DFT results

DFT-r2SCAN gives Hg2ZnSeTe2 in I-4m2 a V/N of 31.1 A^3/atom.

PET-OMat-S (machine-learned potential) gives AuPdSb in #198 a V/N of 21.4 A^3/atom.

DFT-r2SCAN gives Ag9ZnAl2 in #123 a V/N of 16.6 A^3/atom.

r2SCAN+U predicts that BaCu3O4 in #223 has a V/N of 12.6 A^3/atom. In experiments on BaCu3O4 (Cmmm), the volume is 14.97 Å³/atom (diffraction).

DFT-r2SCAN predicts that MnIrGa in P63/mmc has a V/N of 14.4 A^3/atom.

PET-OMat-S (machine-learned potential) gives ScTa3Nb4 in P4/mmm a V/N of 18.7 A^3/atom.

DFT-PBEsol predicts that Hf2Ti2O in P4/mmm (-1% uniaxial strain along [110]) has a V/N of 15.5 A^3/atom.

DFT-r2SCAN predicts that V6Zn2N in P4/mmm has a V/N of 12.4 A^3/atom.

DFT-r2SCAN predicts that Tl2ThTe3 in #12 has a V/N of 38.0 A^3/atom.

DFT-r2SCAN gives Nb13VAlB30 in P-6m2 a V/N of 9.1 A^3/atom.

DFT-r2SCAN predicts that Hf6Ir7Al16 in Fm-3m has a V/N of 15.8 A^3/atom.

DFT-r2SCAN gives Zr2Ni12Si7 in #147 a V/N of 12.2 A^3/atom.